Within r2SCAN, Mo2AsN (space group P-6m2) is found to have a volume per atom of 13 Å^3/atom.
Within HSE06, Li2InGaTe4 (space group I-4) is found to have a calculated VBM–CBM gap of 2.2 eV.
Within r²SCAN+rVV10, CuN2O6 (space group Cmce) is found to have a net magnetic moment μ of 0.0 μ_B/atom.
Within r2SCAN, ZnO (space group F-43m) (-1% biaxial strain in the (001) plane) is found to have a volume per atom of 12 Å^3/atom. When unstrained ZnO (P63mc) is measured, the volume is 11.80 Å³/atom (diffraction).
In5RhNd (space group P4/mmm) was studied in r2SCAN, where its volume per atom equals 23 Å^3/atom.
Within PBEsol, rock-salt NaF (space group Fm-3m) (under 3 GPa pressure) is found to have a conduction-band effective mass of 0.56 m_0.
PtRb2As2 (space group Cmcm) was studied in r2SCAN, where its volume per atom equals 31 Å^3/atom.
Within r²SCAN with independent particles and HSE06's gap, where absorption reaches 1 per μm, InBO2 (space group R-3m) is found to have an optical absorption edge taken at α = 1 μm⁻¹ of 1.25 eV.